Compound	Space group	Case	Functional	Remark	Result	experiment
zinc-blende BeS	F-43m, #216	at 12 GPa	DFT-PBEsol	-	cell length a 4.689 angstrom; mass density 2.647 g/cm3; ⟨dNN⟩ 2.030 angstrom; shortest Be–neighbor distance in the first coordination shell 2.030 angstrom; distance from beryllium to the furthest atom in its first coordination sphere 2.030 angstrom; ΔV/V0 -9.679 %	BeS (cubic, F-43m) at ambient pressure: density = 2.36 g/cm³ (298 K); BeS (sphalerite, F-43m) at ambient pressure: a = 4.865 Å (298 K)
cadmium zinc chloride CdZnCl4	-	2D form	DFT-PBE	-	cell length a 3.742 angstrom; length of lattice vector b 6.524 angstrom; ⟨dNN⟩ 2.529 angstrom; z_max − z_min of the atomic positions 2.853 angstrom	-
tetragonal lanthanum gadolinium vanadium oxide LaGdV2O6	P4/mmm, #123	-	DFT-PBE	not the ground state	cell length a 3.875 angstrom; cell length c 7.730 angstrom; mass density 7.069 g/cm3; ⟨dNN⟩ 2.090 angstrom	-
Y4As2S3	P-6m2	-	DFT-PBEsol	-	cell length a 8.165 angstrom; cell length c 3.841 angstrom	-
antifluorite Li2Te	Fm-3m	+1.2% uniaxial strain along [111]	DFT-PBEsol	-	cell length a 6.464 angstrom; mass density 3.480 g/cm3; ⟨dNN⟩ 2.794 angstrom; shortest Li–neighbor distance in the first coordination shell 2.794 angstrom; distance from lithium to the furthest atom in its first coordination sphere 2.816 angstrom; average strain perpendicular to the loading direction -0.222 %	unstrained Li2Te (Fm-3m): a = 6.517 Å; unstrained Li2Te (fluorite, Fm-3m): density = 3.39 g/cm³ (X-ray)
cubic indium aluminum arsenide InAl3As4	P-43m, #215	-	DFT-PBEsol	-	cell length a 5.778 angstrom; mass density 4.266 g/cm3; ⟨dNN⟩ 2.487 angstrom	-
delafossite LaCuO2	R-3m, #166	at 16 GPa	DFT (r2SCAN)	-	cell length a 3.674 angstrom; cell length c 16.53 angstrom; mass density 6.047 g/cm3; ⟨dNN⟩ 1.902 angstrom; shortest O–neighbor distance in the first coordination shell 1.755 angstrom; distance from oxygen to the furthest atom in its first coordination sphere 1.755 angstrom	LaCuO2 (delafossite, R-3m) at ambient pressure: a = 3.833, c = 17.092 Å
rhombohedral zirconium titanium nitride ZrTiN2	R-3m, #166	-	DFT-PBEsol	-	cell length a 3.108 angstrom; cell length c 15.17 angstrom; mass density 6.562 g/cm3; ⟨dNN⟩ 2.171 angstrom	-
monoclinic hafnium zirconium titanium selenide HfZrTi2Se8	P2/m, #10	-	PBE+D3(BJ)	-	cell length a 6.252 angstrom; length of lattice vector b 3.609 angstrom; cell length c 11.88 angstrom	-
GaAlO3	Cm	Ge substituting for Al (4-fold site), 25% Ge	DFT-PBE	-	cell length a 12.30 angstrom; length of lattice vector b 3.025 angstrom; cell length c 5.937 angstrom; mean dopant–neighbour distance over the 4 closest atoms 1.915 angstrom; per-atom volume change ΔV/V0 3.529 %	-
rock-salt CdO	-	-	DFT-PBEsol	-	cell length a 4.707 angstrom; mass density 8.178 g/cm3; ⟨dNN⟩ 2.354 angstrom; shortest Cd–neighbor distance in the first coordination shell 2.354 angstrom; distance from cadmium to the furthest atom in its first coordination sphere 2.354 angstrom	a = 4.689 Å (cubic, 300 K), density = 8.15 g/cm³ (rock-salt)
tetragonal zirconium sulfide ZrS	P4/nmm, #129	-	DFT-PBEsol	-	cell length a 3.574 angstrom; cell length c 5.412 angstrom; mass density 5.924 g/cm3; ⟨dNN⟩ 2.592 angstrom; shortest Zr–neighbor distance in the first coordination shell 2.592 angstrom; distance from zirconium to the furthest atom in its first coordination sphere 2.765 angstrom	a = 3.55, c = 6.31 Å (tetragonal)
tetragonal HfSiO4	I41/amd, #141	at 3 GPa	DFT-PBEsol	-	cell length a 6.549 angstrom; cell length c 5.948 angstrom; mass density 7.045 g/cm3; ⟨dNN⟩ 1.705 angstrom; shortest Si–neighbor distance in the first coordination shell 1.625 angstrom; distance from silicon to the furthest atom in its first coordination sphere 1.625 angstrom	HfSiO4 (hafnon (zircon type), I41/amd) at ambient pressure: density = 6.97 g/cm³; HfSiO4 (zircon-type tetragonal, I41/amd): a = 6.572, c = 5.963 Å (earlier structure determination)
zinc-blende CdS	F-43m, #216	-0.75% biaxial strain in the (111) plane	DFT-PBEsol	-	cell length a 5.817 angstrom; mass density 4.875 g/cm3; ⟨dNN⟩ 2.518 angstrom; shortest S–neighbor distance in the first coordination shell 2.518 angstrom; distance from sulfur to the furthest atom in its first coordination sphere 2.521 angstrom; out-of-plane strain ε⊥ for the (111) orientation 0.690 %	unstrained CdS (F-43m): a = 5.818 Å; unstrained CdS (cubic, F-43m): density = 4.82 g/cm³
tetragonal scandium indium nitride ScInN2	P-4m2, #115	+2% biaxial strain in the (001) plane	DFT-PBEsol	-	cell length a 3.564 angstrom; cell length c 4.684 angstrom; mass density 5.242 g/cm3; ⟨dNN⟩ 2.114 angstrom; shortest In–neighbor distance in the first coordination shell 2.170 angstrom; distance from indium to the furthest atom in its first coordination sphere 2.170 angstrom	-
cubic ReO3	-	at 5 GPa	DFT-PBEsol	-	cell length a 3.744 angstrom; mass density 7.413 g/cm3; ⟨dNN⟩ 1.872 angstrom; shortest Re–neighbor distance in the first coordination shell 1.872 angstrom; distance from rhenium to the furthest atom in its first coordination sphere 1.872 angstrom; ΔV/V0 -1.837 %	ReO3 (D0_9, Pm-3m) at ambient pressure: density = 7.38 g/cm³; ReO3 (simple cubic, Pm-3m) at ambient pressure: a = 3.734 Å